r2SCAN + SOC predicts that triclinic CrTa2F12 [P-1] has a MAE/V of 0.46 MJ/m³, a magnetocrystalline energy of 0.58 meV per magnetic atom, an anisotropy field of 5.0 T, a magnetic hardness parameter κ of 3.31, a theoretical maximum energy product of 10 kJ/m³ and a spin-only magnetisation of 0.23 T.
r2SCAN+rVV10 predicts that monoclinic Tl5BiS4 [C2/m] has an energy separation ΔE to the next valence band of 0.34 eV.
PBEsol predicts that InGa5Sb6 [P31m] (remark: without LO-TO splitting) has an ω_max(Γ) of 220 cm⁻¹.
r2SCAN+rVV10 predicts that tetragonal KNdTe4 [P4/nbm] (remark: without LO-TO splitting) has an ω_max(Γ) of 181 cm⁻¹.
r2SCAN gives monoclinic Ac2GaSi [P21/m] a bulk resistivity times mean free path along the axis where the product is largest of 69.3 ×10⁻¹⁶ Ω m² and a spin polarization of the current of 2 %.
r2SCAN gives Y2PdZn4Ga3 [P-4m2] a plasma energy ħω_p of 5.03 eV, an rms band velocity at the Fermi level of 6.53 ×10⁵ m/s, a resistivity–mean free path product (ρλ) of 13.6 ×10⁻¹⁶ Ω m², a lowest plasma frequency ω_p of 4.77 eV, a maximum Drude plasma frequency of 5.15 eV and a ρ × λ (best axis) of 12.8 ×10⁻¹⁶ Ω m².
Experiment gives Ca2V2O7 (P-1) a formation enthalpy of -3083 kJ/mol, or -2.905 eV/atom (298 K, Kubaschewski's thermochemical tables). r2SCAN predicts that monoclinic Ca2V2O7 (calcium pyrovanadate) [C2/m] has a formation energy per atom of -3.02 eV atom⁻¹.
r2SCAN+rVV10 gives triclinic BaP15 [P-1] (at 600 kelvin) (remark: metallic, and in good metals electrons carry most of the heat; the lattice part leaves out scattering by electrons, so may be too high) a phonon thermal conductivity in the a direction inside one 100 nm grain of 1.0 W/m-K, an intragranular κ_lat along the b axis (grain size 100 nm) of 1.7 W/m-K and a grain-interior phonon thermal conductivity parallel to c at 100 nm grain size of 0.59 W/m-K.
r2SCAN gives orthorhombic Ti2MoAl3 [Cmmm] a J_s of 0.033 T and a Fermi-level spin polarization of 5 %.
r2SCAN+rVV10 predicts that orthorhombic Tl2PbBr4 [Pbam] has an energy above the hull (EAH) of 27 meV/atom, a cohesive energy of the solid of 2.95 eV atom⁻¹, a mass density of 6.24 g cm⁻³ and a formation energy per atom including spin-orbit coupling of -0.894 eV atom⁻¹.
r2SCAN+rVV10 shifted to the HSE06 gap predicts that monoclinic RbKCl6 [P2/m] has a refractive index extrapolated to infinite wavelength of 1.96, an electronic contribution to the dielectric constant of 3.86, an optical constant n at 589 nm of 2.06, a double refraction at long wavelengths of 0.955, an optical anisotropy Δn (589 nm) of 1.138 and an energy at which direct absorption first reaches 1 per micrometre of 3.82 eV.
r2SCAN+rVV10 gives monoclinic Sr2GeSe2S2 [P21/m] an energy separation ΔE to the next valence band of 0.51 eV.